{"compound": "Li2MgZnBi2", "space_group": "P-4m2", "method": "HSE", "lowest zone-center optical phonon frequency (negative if imaginary) [cm^-1]": 44.51}
{"compound": "SrNpZrO6", "space_group": "P-31c", "method": "HSE", "calculated direct gap Eg^dir [eV]": 3.97}
{"compound": "Fe2In3", "space_group": "P-3m1", "system": "+2% biaxial strain in the (0001) plane, other dimensions held", "method": "GGA-PBEsol", "average DOS within approximately ±0.2 eV of the Fermi level [states/eV per atom]": 0.472, "spin polarisation in the vicinity of the Fermi level [%]": -43.12, "largest atomic spin magnetic moment [μB]": 2.341, "ΔE vs. the undeformed cell [meV atom⁻¹]": 9.189, "average in-plane normal stress (+ tensile, − compressive) [GPa]": 4.198}
{"compound": "VFeAu", "space_group": "I4mm", "method": "r²SCAN", "vanadium 3d density of states at the Fermi energy per eV per vanadium atom": 0.70, "iron 3d density of states at the Fermi energy per eV per iron atom": 0.37, "gold 5d density of states at the Fermi energy per eV per gold atom": 0.12}
{"compound": "TiSnO4", "space_group": "Pca21", "method": "r²SCAN", "V/N [Å³ per atom]": 12}
{"compound": "Ba3Al4O9", "space_group": "P-1", "system": "Si on Al's site, site 2i at 0.26 0.72 0.43, in the growth that favours it most", "method": "r2SCAN with HSE06 band edges", "remark": "further charges may be stable", "formation energy ΔEf with the Fermi level at the center of the bandgap [eV]": -0.44}
{"compound": "(010) Ba2SiO4 surface", "space_group": "P21/m", "system": "14.2 Å slab", "method": "GGA-PBEsol", "surface energy σ [J m-2]": 0.6}
{"compound": "Sr2InGa4Al3", "space_group": "P-4m2", "method": "r²SCAN", "bulk modulus B [GPa]": 56}
{"compound": "Ga2AlSb3", "space_group": "I-4m2", "system": "uniaxial [100] strain of +1.2%", "method": "r²SCAN", "calculated min. direct gap [eV]": 0.665}
{"compound": "CaTi2O4-type FeCr2O4", "method": "r2SCAN+U", "total magnetic moment per atom [μB/atom]": 0.0, "observed": "FeCr2O4 (spinel, Fd-3m): saturation moment per atom = 0.12 μB (4.2 K, at 10 kOe)"}
{"compound": "MnPd3Ga2", "space_group": "P4/mmm", "method": "r²SCAN", "Fermi-level density of states [per eV per atom]": 0.38}
{"compound": "ordered Ga0.2Al0.8N", "space_group": "Imm2", "method": "DD-r2SCANH", "calculated bandgap [eV]": 5.3}
{"compound": "hexagonal TaB2", "method": "r2SCANh", "isotropic modulus of rigidity [GPa]": 217, "isotropic modulus of elasticity E [GPa]": 532, "isotropic Poisson's ratio": 0.227, "elastic constant C11 [GPa]": 646, "elastic constant C12 [GPa]": 145, "elastic constant C13 [GPa]": 217, "observed": "shear modulus = 228 GPa (powder), Young's modulus = 550 GPa"}
{"compound": "Ba2Nb6O15(TeO3)2", "space_group": "C2/m", "method": "r²SCAN", "heat of formation [eV per atom]": -2.7}
{"compound": "melt-quenched amorphous In0.7Ge0.24Zr0.06O1.65", "method": "r2SCAN+rVV10", "remark": "a learned potential made the glass", "300 K min. thermal conductivity (Cahill-Pohl) [W/m-K]": 0.88, "Cahill–Pohl κ_min in the high-temperature limit [W/m-K]": 0.98, "longitudinal acoustic velocity [km s⁻¹]": 4.86, "transverse elastic wave velocity [km s⁻¹]": 2.45}
{"compound": "La3PdGa5O14", "space_group": "P321", "system": "hole carriers", "method": "HSE06+SOC", "remark": "The holes are so heavy that they may hop rather than move in bands, which the calculation assumes", "Seebeck coefficient S at T = 300 K and doping concentration 1e+18 cm⁻³ [uV/K]": 726, "Seebeck coefficient S at T = 300 K and doping concentration 1e+19 cm⁻³ [uV/K]": 527, "Seebeck coefficient S at T = 300 K and doping concentration 1e+20 cm⁻³ [uV/K]": 331, "Seebeck coefficient S at T = 300 K and doping concentration 1e+21 cm⁻³ [uV/K]": 151}
{"compound": "In2Ti2O7", "space_group": "C2/m", "system": "Co_{In}", "method": "r2SCAN with HSE06 band edges", "remark": "further charges may be stable", "ZPL energy for hole capture by the -1 charge state [eV]": 2.54, "reorganisation energy λ for hole capture by a centre of charge -1 [eV]": 0.68, "avg. phonon energy (h⁺ capture at q = -1) [meV]": 80, "lower limit of the Huang-Rhys parameter for hole capture at q = -1": 8.5, "PL band maximum ħω_max for radiative capture of a VBM hole in charge state -1 [eV]": 1.86}
{"compound": "SrAgPb2Cl8", "space_group": "P2/m", "method": "r2SCAN+rVV10", "Fermi-level density of states [per eV per atom]": 0.24}
{"compound": "Ru2VO6", "space_group": "P42/mnm", "method": "HSEsol", "average DOS within approximately ±0.4 eV of the Fermi level [states/eV per atom]": 0.279}
{"compound": "PbBrF", "space_group": "P4/nmm", "method": "r2SCAN+rVV10", "bulk modulus B [GPa]": 49}
{"compound": "Rb3Ag2NiCl9", "space_group": "P-3m1", "method": "r2SCAN+U+rVV10", "principal EFG component Vzz at the Ag site [×10²¹ V/m²]": -0.25, "asymmetry parameter of the electric field gradient at Ag": 0.00, "principal EFG component Vzz at the Ni site [×10²¹ V/m²]": -0.11, "asymmetry parameter of the electric field gradient at Ni": 0.00, "unsigned quadrupole coupling constant (QCC) of Ni [MHz]": 0.413, "Ni NQR frequency ν_NQR (highest line) [MHz]": 0.207}
{"compound": "fcc Au (111) on a tetragonal MgF2 (100) substrate", "method": "r2SCAN+rVV10", "shortest film–substrate distance [Å]": 2.85, "interface dipole potential step ΔV [eV]": -0.03}
{"compound": "CaNi4Bi12", "space_group": "Im-3", "method": "r2SCAN+rVV10", "asymmetry parameter of the electric field gradient at Bi": 0.40, "unsigned quadrupole coupling constant (QCC) of Bi [MHz]": 229, "Bi NQR frequency ν_NQR (highest line) [MHz]": 37.7}
{"compound": "(111) Ag2S surface", "space_group": "P212121", "method": "r²SCAN", "remark": "on the AgS side of (111), nearest to Ag and S", "r2SCAN activation energy for dissociation of adsorbed H2 [eV]": 0.93, "kinetic barrier to dissociative adsorption of H2 gas with the r2SCAN meta-GGA [eV]": 0.86, "E_ads(dissociated H2, adjacent fragments, r2SCAN) [eV]": 0.40, "energy of the H2 dissociation transition state with the r2SCAN functional [eV]": 0.86}
{"compound": "Ba2Mn2O5", "space_group": "I41/amd", "method": "r²SCAN", "D_calc [g/cm^3]": 5.27, "cohesive energy [eV per atom]": 5.22}
{"compound": "ordered Sn0.25Si0.25Ge0.5", "space_group": "Fmm2", "system": "biaxially strained by +3% in the (010) plane", "method": "HSE", "average DOS within approximately ±0.2 eV of the Fermi level [states/eV per atom]": 0.023}
{"compound": "CrNi6Zn", "space_group": "P4/mmm", "method": "r²SCAN", "average QTAIM atomic volume of Cr [Å³]": 9.6, "average QTAIM atomic volume of Ni [Å³]": 11.2, "average QTAIM atomic volume of Zn [Å³]": 10.5}
{"compound": "ordered In0.25Al0.75P", "space_group": "P-43m", "system": "P_{i}, in the growth environment that most promotes this defect", "method": "r2SCAN with HSE06 band edges", "remark": "further charges may be stable", "formation energy at the VBM for charge state +3 [eV]": 1.64, "formation energy at the VBM for charge state +2 [eV]": 1.73, "formation energy at the VBM for charge state +1 [eV]": 1.67, "formation energy at the VBM for charge state 0 [eV]": 3.26, "formation energy at the VBM for charge state -1 [eV]": 4.82}
{"compound": "BaSrPt4Sn2", "space_group": "P-6m2", "method": "r²SCAN", "n(Sn 5p) per atom summed over filled states": 3.0, "mean energy of the filled tin 5p states measured from the Fermi level [eV]": -3.50}
{"compound": "hexagonal La2O2S", "system": "biaxially strained by +4.5% in the (0001) plane", "method": "GGA-PBEsol", "calculated min. direct gap [eV]": 3.342}
{"compound": "VRh4Ge2", "space_group": "R-3m", "method": "r²SCAN", "vanadium 3d density of states at the Fermi energy per eV per vanadium atom": 0.49, "rhodium 4d density of states at the Fermi energy per eV per rhodium atom": 0.27, "germanium 4s density of states at the Fermi energy per eV per germanium atom": 0.006, "germanium 4p density of states at the Fermi energy per eV per germanium atom": 0.077}
{"compound": "MgSiO3", "space_group": "R32", "system": "at 6 GPa", "method": "DD-RSH-CAM", "calculated min. direct gap [eV]": 9.768, "observed": "MgSiO3 (enstatite, Pbca) at ambient pressure: band gap = 8.8 eV (300 K, normal-incidence specular reflectance)"}